Simulation summary

## fergusonite LaNbO4 (C2/c)
r²SCANh results
calculated smallest direct gap: 5.27 eV
experiment: band gap 4.35 eV (monoclinic fergusonite, powder, UV-vis diffuse reflectance)

## Sr₃SeO₆ (R3̄, #148)
HSE06 results
calculated smallest direct gap: 4.95 eV
calculated Eg^SOC: 4.76 eV

## Ca₃TaAs₃O (Pnma, #62)
HSE06 results
calculated smallest direct gap: 1.95 eV
calculated Eg^SOC: 1.89 eV
calculated SOC-corrected minimum direct gap: 1.92 eV

## KNO (C2/m, #12)
HSE06 results
calculated smallest direct gap: 4.07 eV
calculated Eg^SOC: 3.87 eV